DFT results

With GGA-PBEsol, we obtain for Os2B3 (osmium boride) (P63/mmc) a resistivity from phonons at 300 K (in the basal plane) of 9.983 μΩ cm, a resistivity from phonons at 300 K (along c) of 26.46 μΩ cm, an electron-phonon coupling constant λ of 0.337 and an electrons' mean free path at 300 K of 13.54 nm. Calculations on GeNi2SiZr2 (P4mm) (on the lattice of Nb2Ni2GeSi) with r²SCAN yield a resistivity from phonons at 300 K (in the basal plane) of 26.89 μΩ cm, a resistivity from phonons at 300 K (along c) of 29.28 μΩ cm, an electron-phonon coupling constant λ of 0.214 and an electrons' mean free path at 300 K of 8.803 nm. Calculations on ZrPd2In (P63/mmc) with r²SCAN yield a resistivity from phonons at 300 K (in the basal plane) of 22.18 μΩ cm, a resistivity from phonons at 300 K (along c) of 31.11 μΩ cm, an electron-phonon coupling constant λ of 0.427 and an electrons' mean free path at 300 K of 5.352 nm. Experiment gives ZrPd2In (Fm-3m) an electron–phonon coupling constant of 0.55 (polycrystal, by McMillan's formula, inverted McMillan formula from Tc and the Debye temperature). Calculations on SrZn2 intermetallic (I41/amd) with r²SCAN yield a resistivity from phonons at 300 K (in the basal plane) of 29.98 μΩ cm, a resistivity from phonons at 300 K (along c) of 36.03 μΩ cm, an electron-phonon coupling constant λ of 0.591 and an electrons' mean free path at 300 K of 4.652 nm. Calculations on TiZn2Sb (titanium zinc antimonide) (I-4m2) (on the lattice of ZrZn2Sb) with r²SCAN yield a resistivity from phonons at 300 K (in the basal plane) of 37.07 μΩ cm, a resistivity from phonons at 300 K (along c) of 63.31 μΩ cm, an electron-phonon coupling constant λ of 0.457 and an electrons' mean free path at 300 K of 4.281 nm. With GGA-PBEsol, we obtain for LaCu2Ge2 (I4/mmm) a resistivity from phonons at 300 K (in the basal plane) of 15.20 μΩ cm, a resistivity from phonons at 300 K (along c) of 12.25 μΩ cm, an electron-phonon coupling constant λ of 0.309 and an electrons' mean free path at 300 K of 11.81 nm. Calculations on Au2In3Ag (R3m) with r²SCAN yield a resistivity from phonons at 300 K (in the basal plane) of 7.994 μΩ cm, a resistivity from phonons at 300 K (along c) of 10.65 μΩ cm, an electron-phonon coupling constant λ of 0.389 and an electrons' mean free path at 300 K of 14.73 nm. Calculations on Pt3In2S2 (platinum indium sulfide) (R-3m) (on the lattice of Rh3In2S2) with GGA-PBEsol yield a resistivity from phonons at 300 K (in the basal plane) of 58.16 μΩ cm, a resistivity from phonons at 300 K (along c) of 51.82 μΩ cm, an electron-phonon coupling constant λ of 0.364 and an electrons' mean free path at 300 K of 5.189 nm. Calculations on AgNi2InSb (silver nickel indium antimonide) (P3m1) (on the lattice of CoNi2InSb) with GGA-PBEsol yield a resistivity from phonons at 300 K (in the basal plane) of 5.938 μΩ cm, a resistivity from phonons at 300 K (along c) of 16.60 μΩ cm, an electron-phonon coupling constant λ of 0.172 and an electrons' mean free path at 300 K of 16.87 nm. With r²SCAN, we obtain for AsCNbTi (P63mc) a resistivity from phonons at 300 K (in the basal plane) of 27.87 μΩ cm, a resistivity from phonons at 300 K (along c) of 25.12 μΩ cm, an electron-phonon coupling constant λ of 0.162 and an electrons' mean free path at 300 K of 14.19 nm. With GGA-PBEsol, we obtain for ScHfAl intermetallic (P4/nmm) (on the lattice of ScHfSn) a resistivity from phonons at 300 K (in the basal plane) of 55.47 μΩ cm, a resistivity from phonons at 300 K (along c) of 113.6 μΩ cm, an electron-phonon coupling constant λ of 0.461 and an electrons' mean free path at 300 K of 3.070 nm. With GGA-PBEsol, we obtain for BaPt2Al2 intermetallic (I4/mmm) (on the lattice of BaPt2Zn2) a resistivity from phonons at 300 K (in the basal plane) of 15.51 μΩ cm, a resistivity from phonons at 300 K (along c) of 29.38 μΩ cm, an electron-phonon coupling constant λ of 0.456 and an electrons' mean free path at 300 K of 6.823 nm.